Bulk modulus: theory against experiment

### cubic Ho2O3
| source | value | notes |
|---|---|---|
| r2SCAN+rVV10 | 163 GPa | calculated |
| r2SCAN meta-GGA | 159 GPa | calculated |
| expt. | 155 GPa | powder, equation of state |

### CaCu5-type LaNi5
| source | value | notes |
|---|---|---|
| B3LYP | 116 GPa | calculated |
| PET-OMat, Reuss's bound at 300 K, on a structure that the potential relaxed and DFT didn't | 128 GPa | calculated |
| HSE06 hybrid DFT | 111 GPa | calculated |
| HSEsol | 142 GPa | calculated |
| DFT (PBE) | 136 GPa | calculated |
| HSE06+D3 | 144 GPa | calculated |
| r2SCAN, Reuss's bound at 300 K | 139 GPa | calculated |
| r2SCAN meta-GGA | 147 GPa | calculated |
| expt. | 137.4 GPa | ultrasound |
| expt. | 126.8 GPa | single crystal |
| expt. | 127 GPa | hexagonal |

### CuH (P63mc)
| source | value | notes |
|---|---|---|
| rev-vdW-DF2 | 111 GPa | calculated |
| DFT-LDA | 141 GPa | calculated |
| PBE+D3 | 126 GPa | calculated |
| r2SCAN meta-GGA | 119 GPa | calculated |
| HSE06 hybrid DFT | 103 GPa | calculated |
| PBE0 | 104 GPa | calculated |
| RPA, on the r2SCAN structure | 121 GPa | calculated |
| DFT (PBE) | 110 GPa | calculated |
| expt. | 72.5 GPa | 298 K, DAC XRD compression |
| expt. | 72 GPa | wurtzite, powder, equation of state from earlier experiment |

### gamma-In2Se3
| source | value | notes |
|---|---|---|
| r2SCAN meta-GGA | 24 GPa | calculated |
| HSE06+D3 | 32 GPa | calculated |
| r2SCAN+rVV10 | 28 GPa | calculated |
| expt. | 28.2 GPa | powder, synchrotron X-ray diffraction to 3 GPa |

### C15 YbAl2
| source | value | notes |
|---|---|---|
| r2SCAN meta-GGA | 71 GPa | calculated |
| expt. | 47.5 GPa | approximate, from reported compressibility |
| expt. | 46.7 GPa | 290 K |

### pyrite FeS2 (Pa-3)
| source | value | notes |
|---|---|---|
| DFT (PBE) | 157 GPa | calculated |
| HSE06 hybrid DFT | 132 GPa | calculated |
| revPBE | 147 GPa | calculated |
| r2SCAN meta-GGA | 155 GPa | calculated |
| DFT-LDA | 197 GPa | calculated |
| PBE0 | 132 GPa | calculated |
| revPBE+D3 | 176 GPa | calculated |
| revTPSS | 161 GPa | calculated |
| expt. | 142.7 GPa | 295 K, Voigt-Reuss-Hill average of measured elastic constants |
| expt. | 141.2 GPa | X-ray diffraction in diamond-anvil cells |
| expt. | 147.4 GPa | pyrite, isotropic polycrystalline average |

### anticotunnite Li2O
| source | value | notes |
|---|---|---|
| r2SCAN meta-GGA | 81 GPa | calculated |
| expt. | 188 GPa | anti-cottunite |

### rock-salt MgS (Fm-3m)
| source | value | notes |
|---|---|---|
| r2SCAN+D4 | 81.7 GPa | calculated |
| DFT (PBE) | 74.09 GPa | calculated |
| HSE06+D3 | 87.7 GPa | calculated |
| DFT (PBEsol) | 78.76 GPa | calculated |
| PBE0 | 79.8 GPa | calculated |
| DFT-LDA | 83.26 GPa | calculated |
| revPBE+D3 | 84.1 GPa | calculated |
| BEEF-vdW | 74 GPa | calculated |
| expt. | 78.9 GPa | powder, high-pressure equation of state |

### Nb3Te4 (P63/m)
| source | value | notes |
|---|---|---|
| PET-MAD-S 1.6 (machine-learned potential) | 53.84 GPa | calculated |
| r2SCAN meta-GGA | 62 GPa | calculated |
| r2SCAN+rVV10 | 66 GPa | calculated |
| DFT-LDA | 73 GPa | calculated |
| DFT (PBEsol) | 68.96 GPa | calculated |
| expt. | 70 GPa | synchrotron powder X-ray diffraction in a diamond anvil cell |

### orthorhombic InVO4
| source | value | notes |
|---|---|---|
| r2SCAN+rVV10 | 88 GPa | calculated |
| DFT (PBEsol) | 81.89 GPa | calculated |
| PBE0 | 90.6 GPa | calculated |
| r2SCAN meta-GGA | 87.5 GPa | calculated |
| DFT-LDA | 86.1 GPa | calculated |
| DFT (PBE) | 78.2 GPa | calculated |
| MS2 | 83.5 GPa | calculated |
| HSE06 hybrid DFT | 90.27 GPa | calculated |
| expt. | 69 GPa | CrVO4-type |

### fcc Al
| source | value | notes |
|---|---|---|
| optB88-vdW | 69.04 GPa | calculated |
| DFT (PBEsol) | 82.93 GPa | calculated |
| DFT-LDA | 84.42 GPa | calculated |
| DFT (PBE) | 78.56 GPa | calculated |
| PET-OMat-S (machine-learned potential) | 76.05 GPa | calculated |
| r2SCAN, Reuss's bound at 300 K | 85.9 GPa | calculated |
| r2SCAN meta-GGA | 93 GPa | calculated |
| HSE06 hybrid DFT | 81.69 GPa | calculated |
| expt. | 75.2 GPa | - |
| expt. | 76 GPa | polycrystal, average value |
| expt. | 72 GPa | fcc, isothermal |
| expt. | 72.2 GPa | 300 K |

### Fe(IO3)3 (P63)
| source | value | notes |
|---|---|---|
| r2SCAN+U | 34 GPa | calculated |
| r2SCAN meta-GGA | 33.8 GPa | calculated |
| expt. | 55 GPa | synchrotron powder X-ray diffraction |